First-principles data

1. HfVB4 (P6/mmm): r²SCAN average Bader volume of Hf 11.2 Å³, average Bader volume of V 8.2 Å³, average Bader volume of B 8.4 Å³
2. CrAlSi (Cm): r²SCAN magnetic moment 0.00 Bohr magnetons per atom
3. A-site-ordered perovskite calcium copper titanium oxide, temp. 600 K: r²SCAN median group velocity of heat-carrying phonons 3.9 km s⁻¹
4. CrSn7O16 (R-3): r2SCANh ρ 7.40 g cm⁻³, ΔE vs. competing phases 143 meV/atom
5. CsNiHfS3 (P-1): HSE06 size of the largest magnetic moment inside any nickel atomic sphere 0.94 μB
6. RbK2PdF5 (P4/mbm), (110) surface plane, terminated by half a layer of Rb2F2 over K: r²SCAN position of filled surface states above the valence band edge 0.27 eV, surface LUMO depth below the bulk conduction band minimum 0.12 eV, isotropic part of the surface stress tensor (positive for tension) 0.2 N/m
7. WRu4Al3 (P4/mmm): GGA-PBEsol DOS within ~0.2 eV of EF 0.337 states/eV per atom, VRH shear modulus G 128.3 GPa, E_Hill 328.9 GPa, single-crystal elastic constant C11 429.6 GPa, single-crystal elastic constant C12 163.6 GPa, single-crystal elastic constant C13 161.2 GPa
8. Gd2GeI2 (P-3m1): r2SCAN+rVV10 root-mean-square displacement of gadolinium along the c axis at 298 K 0.099 Å, rms vibrational amplitude of gadolinium in a direction perpendicular to c at 298 K 0.092 Å, root-mean-square displacement of germanium along the c axis at 298 K 0.097 Å, rms vibrational amplitude of germanium in a direction perpendicular to c at 298 K 0.089 Å, root-mean-square displacement of iodine along the c axis at 298 K 0.107 Å, rms vibrational amplitude of iodine in a direction perpendicular to c at 298 K 0.117 Å
9. Y5Sn3 (P63/mcm): GGA-PBE E_f -0.78 eV atom⁻¹ [measured: formation enthalpy -582.4 kJ/mol (calorimetry)]
10. glassy Hf–Sr–Si–O–N (21.3 at.% Hf, 8.5 at.% Sr, 7 at.% Si, 59.4 at.% O and 3.8 at.% N): r2SCAN+rVV10 (remark: a learned potential made the glass) mass density 6.894 g cm⁻³, elastic modulus (E) 102 GPa, average cation CN 5.80, average bond distance 2.167 Å, ΔEf -3.39 eV atom⁻¹
11. Rb10Se4S (I4/m): r2SCAN+rVV10 electron DOS mass mde 0.33 mₑ, effective conduction band density of states (300 K) 4.8e+18 per cm³, E_CB2 − E_CB1 1.07 eV, hole effective mass 6.2 mₑ, hole density-of-states effective mass 18 mₑ, effective DOS Nv (T = 300 K) 1.9e+21 per cm³
12. Sr8AgZn2 (C2/m): r²SCAN magnetic moment 0.00 Bohr magnetons per atom